Calculated properties

## orthorhombic silver zirconium fluoride AgZrF5 (space group Immm)
DFT (r2SCAN) results
remark: has imaginary modes
total (electronic + ionic) dielectric constant: 10

## monoclinic CaO5SiSn (space group C2/c)
BLYP results
total (electronic + ionic) dielectric constant: 19
lab value: static permittivity = 11.4 (polycrystal, microwave dielectric measurement)

## tetragonal CoNOZn (space group P4/nmm)
r2SCAN and HSE06 results
total (electronic + ionic) dielectric constant: 12

## monoclinic P2PdS6 (space group C2)
r2SCAN and r2SCAN+rVV10 results
total (electronic + ionic) dielectric constant: 12

## LaCuF6 (space group R-3)
r2SCAN and HSE06 results
total (electronic + ionic) dielectric constant: 9

## monoclinic bismuth fluoride BiF5 (space group C2/c)
r2SCAN and r2SCAN+rVV10 results
total (electronic + ionic) dielectric constant: 7

## rhombohedral B2O6PbSi (space group R-3), using the PbB2GeO6 cell parameters
DFT (r2SCAN) results
total (electronic + ionic) dielectric constant: 25

## orthorhombic BaF4Ge (space group Amm2)
DFT-PBEsol results
total (electronic + ionic) dielectric constant: 10

## tetragonal rhenium gallium aluminum silicide Re2GaAlSi2 (space group P4mm)
HSEsol results
total (electronic + ionic) dielectric constant: 37

## brannerite-type O6V2Zn
DFT-PBEsol results
total (electronic + ionic) dielectric constant: 23
lab value: static permittivity = 14.6 (polycrystal, microwave dielectric measurement)

## triclinic Bi5O8SSb (space group P1)
DFT-PBEsol results
total (electronic + ionic) dielectric constant: 37

## tetragonal Ga4GeSb2Se (space group I-42m)
r2SCAN and r2SCAN+rVV10 results
total (electronic + ionic) dielectric constant: 17

## rhombohedral BiO6SbZn2 (space group R3)
DFT (r2SCAN) results
total (electronic + ionic) dielectric constant: 28

## monoclinic barium calcium lead telluride Ba2CaPbTe4 (space group P2/m)
DFT-PBEsol results
total (electronic + ionic) dielectric constant: 18

## tetragonal aluminum tantalum oxide AlTa2O6 (space group P42/mnm)
r2SCAN, with HSE06's ε∞ results
total (electronic + ionic) dielectric constant: 25

## cubic TeZn, shear strain of +2.25% between the [001] and [110] directions
DFT (LDA) results
remark: doubtful
total (electronic + ionic) dielectric constant: 11
lab value: unstrained TeZn (F-43m): static permittivity = 10.1 (300 K)

## tetragonal cesium magnesium hydride Cs2MgH4 (space group I4/mmm), biaxially strained by +2.4% in the (100) plane, cell otherwise fixed
DFT (r2SCAN) results
total (electronic + ionic) dielectric constant: 11

## rock-salt CsF (space group Fm-3m)
DFT-PBEsol results
total (electronic + ionic) dielectric constant: 10
lab value: static permittivity = 8.08 (NaCl structure, 300 K)

## orthorhombic FOY (space group Pbca)
DFT (r2SCAN) results
total (electronic + ionic) dielectric constant: 13

## CoSb2-type IrN2
DFT (r2SCAN) results
total (electronic + ionic) dielectric constant: 17

## rhombohedral cesium potassium niobium oxide CsKNb2O6 (space group R3m)
r2SCAN+D3(BJ)-ATM results
total (electronic + ionic) dielectric constant: 18

## tetragonal Bi2ClO4Y (space group P4/mmm)
DFT (r2SCAN) results
total (electronic + ionic) dielectric constant: 24

## tetragonal magnesium zinc selenide MgZn2Se3 (space group I-4m2)
DFT-PBEsol results
total (electronic + ionic) dielectric constant: 9

## tetragonal calcium silver zirconium fluoride CaAg2ZrF8 (space group I-4)
DFT (r2SCAN) results
total (electronic + ionic) dielectric constant: 14

## RhAsSe (space group P213)
DFT (r2SCAN) results
total (electronic + ionic) dielectric constant: 22

## trigonal barium indium phosphide BaInP (space group P3m1)
DFT-PBEsol results
remark: doubtful
total (electronic + ionic) dielectric constant: 20

## monoclinic potassium tin sulfide K2Sn2S5 (space group C2/c)
r2SCAN and r2SCAN+rVV10 results
total (electronic + ionic) dielectric constant: 10

## rhombohedral H12O9TeZn (space group R3)
DFT-PBEsol results
total (electronic + ionic) dielectric constant: 7

## orthorhombic barium strontium magnesium arsenide BaSrMgAs2 (space group Cmc21), at 1 GPa
DFT-PBEsol results
remark: doubtful
total (electronic + ionic) dielectric constant: 17

## orthorhombic magnesium telluride MgTe2 (space group Pnnm)
HSEsol results
total (electronic + ionic) dielectric constant: 12

## monoclinic AgO7P2Sc (space group C2)
DFT (r2SCAN) results
total (electronic + ionic) dielectric constant: 10

## triclinic rubidium lead oxide Rb4PbO4 (space group P-1)
DFT (r2SCAN) results
total (electronic + ionic) dielectric constant: 8